Calculated properties

Task: estimate the SOGGA result for Ga₄Ir₅Nb (110) [P4/mmm] (d_slab = 8.3 Å).
Answer: calculated E_g 0.0 eV

Task: estimate the HSE06 result for K3Y3TeS8 [R-3m].
Answer: calculated E_g 2.5 eV

Task: estimate the HSE06 result for Co₂HfSc [P4/mmm].
Answer: calculated E_g 0.0 eV

Task: estimate the HSE06 result for Hg₃Se₂SnTe₂ [Fmm2].
Answer: calculated E_g 0.0 eV

Q: What does HSE06 give for AmLi₅O₅ [C2/m]?
A: The calculated E_g is 3.1 eV.

Q: What does HSE06 give for Br₄CsRb [C2/m]?
A: The calculated E_g is 3.1 eV.

Task: estimate the HSE06 result for AsLaNi₂Sn [P4/nmm].
Answer: calculated E_g 0.0 eV

Task: estimate the G₀W₀@HSE06 with spin-orbit coupling result for Cd3ZnO4 [Pmn21] (start: HSE06).
Answer: calculated E_g 1.9 eV
In experiments on Cd3ZnO4 (alloy, Fm-3m), the optical gap is 2.8 eV.

Q: What does r2SCAN give for CaO₃PdSr [C2/m]?
A: The calculated E_g is 0.7 eV.

Q: What does HSE06 give for BaF₆IrLi [P312]?
A: The calculated E_g is 4.7 eV.

Q: What does HSE06 give for Cd₃O₈Zn₅ [P3m1] (constrained to the Mg₃Zn₅O₈ lattice)?
A: The calculated E_g is 1.1 eV.

Q: What does HSE06 give for C₈H₁₀N₄O₄ [P-1]?
A: The calculated E_g is 3.7 eV.